First-principles data

K₂CuSi₄O₁₀ (P2₁/m) by HSE06 → calculated direct band gap 4.64 eV
alpha1-Cr2P2O7 (C2/c) by r2SCAN+U → calculated direct band gap 2.24 eV
Li₂Pb₂O₃ (P2₁/c) by HSE06 → calculated direct band gap 3.20 eV, calculated SOC-corrected band gap 2.85 eV, calculated spin-orbit-corrected direct band-gap energy 3.11 eV
BaSi₂S₅ (Fd3̄m) by r2SCAN+rVV10 → calculated direct band gap 3.08 eV
Rb₂TcBr₆ (Fm3̄m) by r2SCAN+rVV10 → calculated direct band gap 1.78 eV
YCrW₂O₈ (P2/c) by HSE06 → calculated direct band gap 0.89 eV
CrGeS₃ (R3̄) by HSE06 → calculated direct band gap 2.51 eV
Rb2PuI2Cl4 (C2/m) by HSE06 → calculated direct band gap 2.06 eV
Y₂(CN₂)NI (Cmmm) by r²SCAN → calculated direct band gap 2.71 eV, calculated SOC-corrected band gap 2.06 eV
LaAmCl6 (P-6) by HSE06 → calculated direct band gap 2.89 eV
AuHI (Fmmm) by r2SCAN+rVV10 → calculated direct band gap 2.57 eV, calculated SOC-corrected band gap 1.68 eV
UO(P₂O₇) (C2/m) by HSE06 → calculated direct band gap 3.04 eV, calculated SOC-corrected band gap 2.87 eV, calculated spin-orbit-corrected direct band-gap energy 2.89 eV
Na₂BaNpF₈ (I4̄m2) by HSE06 → calculated direct band gap 4.14 eV
Sr₂SiF₈ (C2/m) by HSE06 → calculated direct band gap 8.94 eV, calculated SOC-corrected band gap 8.94 eV
Rb2TlScF6 (R-3) by HSE06 → calculated direct band gap 6.22 eV, calculated SOC-corrected band gap 5.92 eV, calculated spin-orbit-corrected direct band-gap energy 5.92 eV
Pb₃U₂Se₈ (C2/m) by r2SCAN+rVV10 → calculated direct band gap 0.70 eV, calculated SOC-corrected band gap 0.37 eV
CuCrHfS₄ (P2) by HSE06 → calculated direct band gap 1.77 eV, calculated SOC-corrected band gap 1.57 eV
Zn3BeTe4 (P-43m) by r2SCAN0 → calculated direct band gap 3.70 eV, calculated SOC-corrected band gap 3.37 eV, crystallographic density D_x 5.53 g/cm3, ΔE vs. competing phases 15 meV per atom
cadmium(II) telluride by HSE06+D3 → calculated direct band gap 1.69 eV [experimental value: band gap = 1.5 eV (bulk)]
Ru2SiO4 (Fd-3m) by r2SCANh → calculated direct band gap 1.32 eV, calculated SOC-corrected band gap 1.14 eV, crystallographic density D_x 6.83 g/cm3, ΔE vs. competing phases 467 meV per atom
Li2CuW2O8 (P-1) by HSE06 → calculated direct band gap 3.82 eV, calculated SOC-corrected band gap 3.70 eV
Sc(CH₃PO₃)F·H₂O (P2₁2₁2₁) by HSE06 → calculated direct band gap 6.99 eV
YSnO₂N (P6₃cm) by HSE06 → calculated direct band gap 3.21 eV, calculated SOC-corrected band gap 3.17 eV, calculated spin-orbit-corrected direct band-gap energy 3.21 eV
K₂Ni(NO₃)₄ (Cc) by HSE06 → calculated direct band gap 4.99 eV
LiLaO2 (P21/c) by HSE06 → calculated direct band gap 5.47 eV, calculated SOC-corrected band gap 5.19 eV
LSO (lutetium monosilicate) by HSE06 → calculated direct band gap 6.25 eV, calculated SOC-corrected band gap 6.24 eV [experimental value: optical gap = 6.6 eV (8 K)]
GdZrF7 (P21) by HSE06 → calculated direct band gap 8.46 eV
TlNiCo3O8 (C2/m) by HSE06 → calculated direct band gap 1.47 eV, calculated SOC-corrected band gap 1.26 eV
BaIrO₄ (P1) by HSE06 → calculated direct band gap 1.58 eV
K3LiCe2S6 (C2/m) by HSE06 → calculated direct band gap 2.56 eV, calculated SOC-corrected band gap 2.41 eV
lead monosulfide (P2₁/c) by HSE06 → calculated direct band gap 1.75 eV [experimental value: PbS (rocksalt, Fm-3m): smallest direct gap = 0.41 eV (300 K)]
BaPu₂O₄ (Fd3̄m) by r2SCAN+U → calculated direct band gap 0.30 eV, calculated SOC-corrected band gap 0.00 eV